orthorhombic MgSn3O4 in Amm2, nanosheet, 2L by PBEsol+D3 => energy of cleavage 0.65 J/m2
rhombohedral TiP2Se3S3 in R3 by HSE06 hybrid DFT => calculated E_g (direct) 2.13 eV
rhombohedral AgIrO2 in R-3m by vdW-DF3-opt2 => crystal density 10.32 g cm⁻³
hexagonal Hf2SnB2 in P-6m2 by r2SCAN meta-GGA => line resistivity at 8 nm linewidth and 300 K (square cross-section, r2SCAN) 22.4 μΩ·cm
Rb in Im-3m, +1.6% biaxial strain in the (001) plane by r2SCAN meta-GGA => near-Fermi-level density of states (DOS, window half-width ≈ 0.2 eV) 0.825 states/eV per atom, average Fermi velocity 8.181 10⁵ m/s, free-carrier plasma energy averaged over all directions 3.818 eV, in-plane Drude plasma frequency 3.819 eV, ω_p ∥ c 3.816 eV, ρ × λ (directional average) 26.49 10⁻¹⁶ Ω m² [measured: unstrained Rb (Im-3m): plasma energy = 3.65 eV (from optical plasma edge, core polarisation neglected)]
trigonal GaAl2N3 in P3m1 by PBEsol0 => calculated E_gap 4.95 eV [measured: GaAl2N3 (alloy, P63mc): band gap = 4.87 eV (film, optical transmittance and reflectance)]
tetragonal Li2ZnSiTe4 in I-42m by r2SCAN meta-GGA => volume per atom 28.9 A^3/atom
Ag3Au, (111) thin film, ≈7 Å thick, Ag → Mg substitution at the outermost Ag sites by PBE+D3(BJ) => near-Fermi-level density of states (DOS, window half-width ≈ 0.2 eV) 0.365 states/eV per atom
trigonal PdAg2Ga6 in P-3m1 by r2SCAN meta-GGA => crystal density 7.33 g cm⁻³, formation energy with respect to competing phases 63 meV atom⁻¹, cohesive energy per atom 3.08 eV/atom, electronic DOS g(E_F) 0.34 per eV per atom
cubic In4SbN3 in P-43m by revTPSS (remark: doubtful) => near-Fermi-level density of states (DOS, window half-width ≈ 0.4 eV) 0.259 states/eV per atom
Zr3N2Se2I2 in P-3m1 by r²SCAN+rVV10 => net spin moment 0.00 μB per atom
monoclinic LiB2F7 in P2_1 by DFT (PBE) => ΔE_f -2.90 eV/atom
Cr2Se2Te, nanosheet, bilayer, one layer rotated by 180°, Te directly above Cr by rev-vdW-DF2 => maximum local spin moment 3.012 μ_B
tetragonal SiO2 in I-42d by DFT (PBE) => crystal density 2.29 g cm⁻³, formation energy with respect to competing phases 26 meV atom⁻¹, cohesive energy per atom 6.36 eV/atom [measured: SiO2 (phase not stated): density = 2.65 g/cm³ (crystalline), cohesive energy = 6.444 eV per atom (atomization enthalpy of polymeric solid)]
rocksalt AgBr in Fm-3m by DFT (PBE) => ν (Hill average) 0.397, longitudinal wave velocity of the polycrystalline aggregate 2.837 km s⁻¹, v_t (polycrystal) 1.172 km s⁻¹, θ_D^el 135.2 K [measured: Poisson's ratio = 0.399, longitudinal speed of sound = 3.06 km/s (low temperature, LA phonon velocity near zone centre), Debye temperature = 150 K]
AlSb, doped with 10^20.15 cm⁻³ Zn, grown at 900 °C with anion share 0.67 by VASP (PBEsol with hybrid band edges) => log10 of the p-type carrier density in 1/cm³ 20.01, acceptor binding energy 0.0335 eV, supersaturation expressed as a chemical potential difference 0.0159 eV